Simulation summary

[r2SCAN shifted to the HSE06 gap] Pu2O5 (C2/c): calculated onset above band gap = 0.61 eV, onset of direct absorption at 10 per μm = 3.15 eV, direct absorption at 589 nm = 0.00 per μm, efficiency of an ideal solar cell 0.5 μm thick by direct absorption = 5.6 %
[rev-vdW-DF2] β-As2Te3 (R-3m): volume = 28.1 Å³/atom [measured: As2Te3 (C2/m): volume = 28.47 Å³/atom (diffraction)]
[HSE06 with r2SCAN's spin-orbit shift] 2D heterostructure Bi2Te2Se/In2Se3-oct: calculated lower sheet's gap = 1.50 eV
[HSE06] InRb3H6 (Cmc2_1, #36): calculated band gap = 3.78 eV
[r2SCAN] rutile niobium(IV) oxide(110) surface (P4_2/mnm, #136), outermost layer O, subsurface Nb2O2: tensile surface stress averaged over directions = -2.0 N/m
[PBEsol+DMFT] CrTiSiN (R3m): largest lasting moment of a d shell in the paramagnet = 1.405 μB, largest instantaneous moment of a d shell = 2.365 μB, mass enhancement of the quasiparticles = 2.129
[HSE06] IrRuLaP2 (I-4m2, #119): calculated band gap = 0.00 eV
[r2SCAN] Pb2AlZr5(101) surface (I4/mcm, #140), outermost layer Zr, subsurface Pb: surface energy = 1.57 J/m2
[G0W0 with spin-orbit coupling] ordered Cs0.5K0.5I (P4/mmm, #123): calculated band gap = 5.84 eV
[RPBE] TiNbAu (P4/nmm), (001) surface, slab: large: adsorption energy of H by RPBE = 0.18 eV, adsorption energy of Cl by RPBE = -0.83 eV, adsorption energy of H less that of Cl by RPBE = 1.01 eV
[an optimally tuned hybrid with spin-orbit coupling] Sr2SeBr2 (P-3m1, #164): calculated band gap = 5.43 eV
[r2SCAN] CaAu2F8 (Pnnm): electrons per atom (filled shells, Au 5d) = 8.6, band centre from the valence band top (filled shells, Au 5d) = -2.47 eV, electrons per atom (filled shells, F 2p) = 5.6, band centre from the valence band top (filled shells, F 2p) = -2.60 eV